Simulation summary

r2SCAN+SOC gives electrons in Na2BeB2O5 [C2/c] an absolute Seebeck coefficient S(T = 300 K) at doping level N = 1e+18 cm⁻³ of -420 μV/K, an absolute Seebeck coefficient S(T = 300 K) at doping level N = 1e+19 cm⁻³ of -228 μV/K and an absolute Seebeck coefficient S(T = 300 K) at doping level N = 1e+20 cm⁻³ of -76 μV/K.

DFT-HSE06 gives wurtzite BeTe [P63mc, no. 186] (pressure: 4 GPa) a V/N of 21.0 Å³ per atom.

vdW-DF-cx gives tetragonal AsBaBrMg [P4/nmm, no. 129] (remark: doubtful) a mh* (harmonic average over directions) of 1.568 m0.

r2SCAN+U gives Na2Ni(SeO3)2 [P-3] a magnetization M of 0.00 μ_B/atom.

r2SCAN+rVV10 with HSE06 band edges predicts that Li2Se(110) (Fm-3m) on B6As(10-11) (R-3m) has a ΔEv (Li2Se relative to B6As) of -0.72 eV and a ΔEc (Li2Se relative to B6As) of -0.43 eV.

r2SCAN+rVV10 predicts that CuAl(11-2) (C2/m)/InBi(102) (P4/nmm) has an ideal work of separation (W_sep) of 1.38 J/m2 and a minimum interfacial distance of 2.60 angstrom.

r2SCAN+rVV10 with HSE06 band edges predicts that I replacing Te in CdTe (at the chemical potential limit most favorable to the defect) (remark: further charges may be stable) has a defect formation energy E^f for a mid-gap Fermi level of 0.07 eV.

DFT-PBEsol predicts that zinc-blende GaSb [F-43m] (+4.5% shear strain between [110] and [001]) (remark: without LO-TO splitting) has a highest Γ-point phonon frequency of 221 cm^-1. Measurements on unstrained GaSb (zinc blende, F-43m) find a highest zone-centre phonon of 225.6 cm⁻¹ (Raman scattering).

rVV10 predicts that monoclinic HfPt2Se8Sn [P2/m, no. 10] (uniaxial [100] strain of -2.4%) (remark: without LO-TO splitting) has a highest Γ-point phonon frequency of 227 cm^-1.

r2SCAN+U gives monoclinic AlBaF7Mn [C2/c, no. 15] a Vzz(Ba) of 4.04 ×10²¹ V/m², a Ba-site field-gradient asymmetry parameter of 0.44, a magnitude of CQ(Ba) of 23.0 MHz, a highest-frequency Ba NQR line of 11.9 MHz, a Vzz(Al) of -0.75 ×10²¹ V/m² and an Al-site field-gradient asymmetry parameter of 0.28.

DFT-r2SCAN predicts that cubic AlCuMn4Se8 [F-43m, no. 216] has a Vzz(Cu) of 0.00 ×10²¹ V/m², a Vzz(Mn) of 0.54 ×10²¹ V/m², a Mn-site field-gradient asymmetry parameter of 0.00, a magnitude of CQ(Mn) of 4.32 MHz, a highest-frequency Mn NQR line of 1.30 MHz and a Vzz(Al) of 0.00 ×10²¹ V/m².

DFT-r2SCAN gives kagome FeGe(0001) (outermost layer 2 Ge, subsurface Fe3Ge) a work function Φ of 4.94 eV.

optB88-vdW predicts that L10 PtV (uniaxial [001] strain of -1%) has a V/N of 14.3 Å³ per atom. In the lab, unstrained PtV (P4/mmm) shows a volume of 14.08 Å³/atom (diffraction).

r2SCAN+rVV10 predicts that amorphous Si78B12Al10 oxynitride with 20% N (remark: a learned potential made the glass) has an electronic dielectric constant of 2.50 and a static permittivity εs of 4.72.

DFT-r2SCAN gives defect chalcopyrite In2Te4Zn a computed Eg^dir of 1.33 eV. As measured, In2Te4Zn (I-4) has a smallest direct gap of 1.87 eV (reflectivity).

r2SCAN+U predicts that rhombohedral As2BaNi2O8 [R-3, no. 148] (temperature: 300 K) has a phononic part of the thermal conductivity of 3.6 W m-1 K-1, a κ_lat without phonon-isotope scattering of 3.7 W m-1 K-1, a lattice thermal conductivity at a crystallite size of 100 nm of 2.8 W m-1 K-1, a phonon thermal diffusivity of 1.5 mm²/s, a CV of 2.39 MJ/(m³ K) and a specific-heat-weighted anharmonic phonon linewidth in percent of frequency of 2.1.

DFT-r2SCAN gives AgMnOTe [P4/nmm] an intensity reflection coefficient at 450 nm of 29 %, an intensity reflection coefficient at 550 nm of 19 %, an intensity reflection coefficient at 633 nm of 15 % and an intensity reflection coefficient at 650 nm of 22 %.

r2SCAN with HSE06 band edges predicts that Cl on O's site in LaY7O12 [C2/c] (site 8f at 0.13 0.36 0.03, in the growth that favours it most) has a defect formation energy E^f for a mid-gap Fermi level of 0.58 eV.

DFT-HSE06 gives tetragonal Ca2HfSe4 [I4/mmm, no. 139] a computed band gap of 0.53 eV.

DFT-r2SCAN gives monoclinic Ba3Ga3N5(101) [C2/c, no. 15] a surface energy σ of 0.81 J/m2.

r2SCAN+rVV10 predicts that CdZnTe2(100) (P-4m2) [zincblende (110)]/SrAl4O7(001) (C2/c) has an ideal work of separation (W_sep) of 0.86 J/m2, a minimum interfacial distance of 1.91 angstrom and an interfacial dipole energy of 0.76 eV.

DFT-r2SCAN predicts that triclinic GaInS3SeZn [P1, no. 1] has a K/G of 1.80, a longitudinal speed of sound of 4.19 km s⁻¹, a transverse speed of sound of 2.37 km s⁻¹, a mean acoustic wave velocity of 2.63 km s⁻¹, a θD of 273 K and a minimal lattice thermal conductivity (k_min) of 0.60 W m-1 K-1.

DFT-HSE06 predicts that tetragonal H6Mg2Pb [P4/mmm, no. 123] has a lowest zone-centre optic mode frequency (negative when imaginary) of -160.4 cm^-1.

DFT-r2SCAN gives tetragonal Ir5TaW4 [P4/mmm, no. 123] a first-neighbor distance r(W–Ir) of 2.72 angstrom and a distance between nearest tantalum atoms of 2.78 angstrom.

DFT-r2SCAN gives G-type La2O7Si2 a bulk modulus of 88 GPa.

DFT-r2SCAN gives monoclinic Mo5Ti4 [C2/m, no. 12] an unscreened Drude plasma frequency ħω_p of 3.77 eV, a lowest unscreened intraband plasma energy over electric-field directions of 3.52 eV, a lowest plasmon energy of 10.68 eV, a localized surface plasmon resonance quality factor −ε1/ε2 at 633 nm of 0.04, a solar-weighted absorptance of an optically thick sample of 36 % and a daylight transmission at 10 nm thickness of 16 %.

DFT-r2SCAN predicts that CrUS3 [Pnma] has a V/N of 19.8 Å³ per atom. In the lab, it shows a volume of 19.32 Å³/atom (diffraction).

DFT-r2SCAN gives TlSr2IO6 [R3] a Vzz(Tl) of 5.63 ×10²¹ V/m², a Tl-site field-gradient asymmetry parameter of 0.00, a Vzz(I) of 0.85 ×10²¹ V/m², an I-site field-gradient asymmetry parameter of 0.00, a magnitude of CQ(I) of 14.1 MHz and a highest-frequency I NQR line of 4.24 MHz.

HSE06+SOC predicts that hole carriers in orthorhombic FOY [Pnma, no. 62] has an absolute Seebeck coefficient S(T = 900 K) at doping level N = 1e+18 cm⁻³ of 870 μV/K, an absolute Seebeck coefficient S(T = 900 K) at doping level N = 1e+19 cm⁻³ of 671 μV/K, an absolute Seebeck coefficient S(T = 900 K) at doping level N = 1e+20 cm⁻³ of 473 μV/K and an absolute Seebeck coefficient S(T = 900 K) at doping level N = 1e+21 cm⁻³ of 276 μV/K.

MS1 predicts that monoclinic GeSi4Sn [Cm, no. 8] has a computed band gap of 0.78 eV.

r2SCAN with HSE06 band edges gives H at an interstitial site in skutterudite CoP3 (remark: further charges may be stable) a (+1/-1) defect level above the top of the valence band of 0.05 eV and a (+1/-1) defect level below the bottom of the conduction band of 0.14 eV.

r2SCAN+rVV10 predicts that hexagonal MoS8W3 [P-6m2, no. 187] has a spontaneous electric polarisation (Ps) of 0.0 μC cm⁻².